Computed values

When cubic CHoRh₃ [Pm3̄m, no. 221] is calculated with r2SCAN + SOC (remark: The undoped crystal's own electrons and holes change the coefficient by 10 μV/K or more up to 10²⁰ per cm³ at 300 K, up to 10²¹ at 600 K and up to 10²¹ at 900 K, and the second set's often at heavier doping and lower temperature too. Those values, of which some even have their sign reversed, hang on the overlap, and on giving electrons and holes the same relaxation time. r2SCAN can close a real gap. In the DFT code and without spin-orbit coupling, HSE06 gives these bands no gap), the intrinsic conductivity normalised by the relaxation time τ at 300 K is 76 ×10¹⁸ per Ω m s, the intrinsic conductivity normalised by the relaxation time τ at 600 K is 78 ×10¹⁸ per Ω m s and the intrinsic conductivity normalised by the relaxation time τ at 900 K is 85 ×10¹⁸ per Ω m s. We ran r²SCAN on LaBiO4 [C2/c] and found that its mean atomic volume is 14.9 A^3/atom. When LaPd2O4 [I41/a] is calculated with r²SCAN, the inverse volume compressibility is 143 GPa. When orthorhombic LaNbPt₂Sn₂ [Pmn2₁, no. 31] is calculated with r²SCAN, the mean atomic volume is 23.5 A^3/atom. We ran r2SCAN+U on cubic perovskite potassium trifluoronickelate and found that its bulk modulus is 86 GPa. When it is measured, the bulk modulus is 85 GPa (from the measured elastic constants of Rousseau et al. 1974). We ran r²SCAN on ZnAs [Pbca] and found that its energy above the ground-state hull is 23 meV/atom, its E_coh per atom is 2.37 eV per atom and its calculated density is 6.00 g/cm^3. We ran r²SCAN on tetragonal Al₁₃Sc₅Ti₂ [P4/mmm, no. 123] and found that its calculated density is 3.21 g/cm^3, its E_compound − E_competing phases is 133 meV/atom, its E_coh per atom is 4.19 eV per atom and its total DOS at the Fermi energy is 0.46 per eV per atom. We ran r²SCAN on monoclinic IrO₅Y [C2/c, no. 15] and found that its Y 4d contribution to N(EF) in states per eV per Y atom is 0.18, its Ir 5d contribution to N(EF) in states per eV per Ir atom is 1.08 and its O 2p contribution to N(EF) in states per eV per O atom is 0.34. When a N_{O} center in cubic dysprosium sesquioxide (under the most favorable growth conditions for the defect) is calculated with r2SCAN with HSE06 band edges, the defect formation energy ΔHD,q (q = +3, EF = EV) is -2.14 eV, the defect formation energy ΔHD,q (q = +2, EF = EV) is -1.04 eV, the defect formation energy ΔHD,q (q = 0, EF = EV) is 2.08 eV and the defect formation energy ΔHD,q (q = -1, EF = EV) is 4.49 eV. We ran r2SCAN+rVV10 on amorphous Se-As-Ge-Te (17 at.% As, 14 at.% Ge and 12 at.% Te, balance Se) (remark: a learned potential made the glass; this method failed its lab check; its conductivities tend to be low) and found that its vibrational thermal conductivity at 100 K in the Allen–Feldman model is 0.128 W/mK, its vibrational thermal conductivity at 150 K in the Allen–Feldman model is 0.135 W/mK, its vibrational thermal conductivity at 200 K in the Allen–Feldman model is 0.138 W/mK, its vibrational thermal conductivity at 250 K in the Allen–Feldman model is 0.139 W/mK, its vibrational thermal conductivity at 400 K in the Allen–Feldman model is 0.141 W/mK and its vibrational thermal conductivity at 500 K in the Allen–Feldman model is 0.141 W/mK. When Y2Ir3Zn [R-3m] is calculated with r²SCAN, the bare intraband plasma frequency ħω_p is 3.76 eV, the minimum unscreened plasma energy over polarizations is 3.54 eV, the lowest bulk plasmon energy is 12.40 eV, the plasmonic quality factor −ε1/ε2 at 633 nm is 0.02, the opaque-surface solar absorptance α_sol is 39 % and the light transmittance τv of a 10 nm layer is 22 %. When CaAl2Si2-type As₂BaCd₂ [P3̄m1, no. 164] (temperature: 300 K) is calculated with r2SCAN+rVV10, the κ_lat is 3.7 W/mK, the lattice thermal conductivity κ_pure of isotopically pure material is 3.7 W/mK, the lattice thermal conductivity κL for 100 nm grains is 2.2 W/mK, the lattice component of thermal diffusivity is 2.5 mm²/s, the heat capacity at constant volume (Cv) is 1.48 MJ/(m³ K) and the heat-capacity-weighted anharmonic linewidth (% of frequency) is 2.6. Experimentally, As2BaCd2 (P-3m1) has a thermal conductivity of 2.8 W/(m K) (polycrystal, 300 K, less the electrons' part). We ran r2SCAN + SOC on valence-band holes in tetragonal Cu₂GaInS₄ [I4̄2m, no. 121] (remark: The undoped crystal's own electrons and holes change the coefficient by 10 μV/K or more up to 10¹⁸ per cm³ at 600 K and up to 10¹⁹ at 900 K, and the second set's often at heavier doping and lower temperature too. Those values, of which some even have their sign reversed, hang on the gap, and on giving electrons and holes the same relaxation time. r2SCAN usually makes a gap too narrow. HSE06 gives these bands a gap of 1.42 eV) and found that its thermopower at 600 K for a doping level of 1e+18 cm⁻³ is 601 uV/K, its thermopower at 600 K for a doping level of 1e+19 cm⁻³ is 489 uV/K, its thermopower at 600 K for a doping level of 1e+20 cm⁻³ is 298 uV/K and its thermopower at 600 K for a doping level of 1e+21 cm⁻³ is 137 uV/K. We ran r²SCAN on tetragonal Hf₄TiZn₅ [P4/mmm, no. 123] and found that its free-carrier plasma frequency is 2.20 eV, its rms electron group velocity at EF is 3.66 ×10⁵ m/s, its ρ0λ product is 39.3 ×10⁻¹⁶ Ω m², its minimum plasma energy ħω_p is 2.09 eV, its largest principal value of ωp is 2.26 eV and its ρλ along the most favorable axis is 38.6 ×10⁻¹⁶ Ω m². We ran HSE06 on the magnesium 2p3/2 core state in cubic Cd₇MgTe₈ [F4̄3m, no. 216] and found that its VBM-referenced binding energy (BE) is 49.65 eV. We ran r²SCAN on Y3RhZn8 [R3m] and found that its reflectance dip wavelength is 390 nm and its reflectivity at the bottom of the spectral dip is 46 %. We ran HSE06 on orthorhombic Li₂Se₃Si [Cmc2₁, no. 36] and found that its calculated minimum direct energy gap is 3.46 eV. We ran r2SCAN+rVV10 on monoclinic CoTe₅Y₆ [C2/m, no. 12] and found that its DOS at EF is 0.21 per eV per atom. When hexagonal CsGdS₂ [P6₃/mmc, no. 194] is calculated with r²SCAN, the net spin moment is 1.75 μB/atom. We ran r²SCAN on orthorhombic Sn₃Sr₄Tl [Pmm2, no. 25] and found that its ε″ (interband, 3 eV) is 9.9 and its ε″ (interband, 5 eV) is 5.0. We ran r²SCAN on tetragonal MoNb₂Zn [P4/mmm, no. 123] and found that its shear modulus of elasticity is 78.4 GPa, its Young modulus is 206 GPa, its negative ratio of transverse to axial strain is 0.31, its calculated density is 8.79 g/cm^3, its inverse volume compressibility is 183 GPa and its universal anisotropic index is 0.09. We ran r²SCAN on orthorhombic Ba₂FeO₅Tl [Cmc2₁, no. 36] and found that its MFA critical temperature Tc is 497 K, its Curie-Weiss temperature θCW is -482 K, its magnon energy bandwidth is 54 meV, its max. magnon speed is 29 km/s and its spin-wave velocity along the slowest direction is 0.66 km/s. When monoclinic BiGeLa₄Se₂ [P2/m, no. 10] is calculated with r2SCAN+rVV10, the E_form is -1.73 eV per atom. We ran r2SCAN+rVV10 on tetragonal At₂Cl₂Fr₂Sn [I4/mmm, no. 139] and found that its occupied Cl 3p band centre relative to the VBM is -3.59 eV. We ran r2SCAN+U on BaVAs2O8 [P21/c] (at 600 K) and found that its third-order force as a percentage of the second-order force for classical thermal displacements is 22, its Γ_4ph as a percentage of Γ_total for heat-carrying phonons is 27 and its off-diagonal contribution to lattice thermal conductivity in percent is 63. When tetragonal Cu₂I₄LiNa [I4̄2m, no. 121] is calculated with HSE06, the calculated band gap is 3.43 eV. We ran r²SCAN on tetragonal Au₄Cd₂Sr [I4/mmm, no. 139] and found that its bulk modulus is 87 GPa. We ran r2SCAN+rVV10 shifted to the HSE06 gap on orthorhombic Ba₂Ge₂Te₅ [Pna2₁, no. 33] and found that its index of refraction along a at a wavelength of 589 nm is 3.90, its refractive index n along [010] at λ = 589 nm is 3.66 and its refractive index for 589 nm light polarised parallel to the c-axis is 3.48. We ran HSE06 on triclinic H₈Pd₅Sr [P1, no. 1] and found that its calculated band gap is 0.00 eV. We ran r²SCAN on monoclinic barium dimolybdate (BaMo₂O₇) [Cc, no. 9] and found that its mean atomic volume is 14.5 A^3/atom. When Sc2CuAs [P21/m] is calculated with r²SCAN, the E_form is -0.84 eV per atom. We ran r2SCAN+rVV10 on monoclinic La₆P₂PtSe₃ [C2/m, no. 12] and found that its net spin moment is 0.04 μB/atom.